Crystal  Space group  lab value  Method  Remark  Result
CuZnSe2  P3m1  -  r²SCAN  -  energy above hull 50 meV/atom; cohesive energy 3.08 eV/atom; states at Fermi level 0.46 per eV per atom; unenhanced Sommerfeld coefficient 4.36 mJ/(mol K²); density 5.56 g/cm³
non-crystalline (SiO2)0.54(B2O3)0.255(Al2O3)0.204  -  -  r2SCAN+rVV10  a learned potential made the glass  vibrational entropy at 300 K 1.67 k_B per atom; zero-point energy 109 meV/atom
wurtzite MgTe  No. 186  volume = 32.42 Å³/atom (diffraction), density = 3.86 g/cm³ (hexagonal)  r2SCAN+rVV10  -  volume at 300 K 33.62 Å³/atom; density at 300 K 3.75 g/cm³; static bulk modulus 39 GPa; bulk modulus at 0 K 38 GPa; bulk modulus at 300 K 38 GPa; heat capacity at constant pressure at 300 K 47.0 J/(mol K)
SrAu2In2  No. 129  -  r²SCAN  -  energy above hull 25 meV/atom; cohesive energy 3.30 eV/atom; states at Fermi level 0.43 per eV per atom; unenhanced Sommerfeld coefficient 5.05 mJ/(mol K²); density 9.44 g/cm³; formation energy with spin-orbit coupling -0.628 eV/atom
Y2CoPt  No. 123  -  PBEsol+DMFT  -  electronic heat capacity coefficient γ 23.212 mJ/(mol K²)
YRuAsO  No. 129  -  r²SCAN  -  energy above hull 0.0 meV/atom; cohesive energy 6.09 eV/atom; states at Fermi level 0.23 per eV per atom; unenhanced Sommerfeld coefficient 2.20 mJ/(mol K²); density 7.14 g/cm³
CsNa2YBi2  No. 57  -  PET-MAD, harmonic, on a structure that the potential relaxed and DFT didn't  -  ratio of the lowest phonon gap's upper edge to its lower (1 if there is no gap) by a learned potential 1.1; zero-point energy by a learned potential 18.0 meV per atom; vibrational entropy at 298 K by a learned potential 286.8 J/(mol K)
Ba3Nb2MoO9  No. 164  -  r2SCAN+U  -  energy above hull 25 meV/atom; states at Fermi level 0.15 per eV per atom; unenhanced Sommerfeld coefficient 5.2 mJ/(mol K²); density 6.68 g/cm³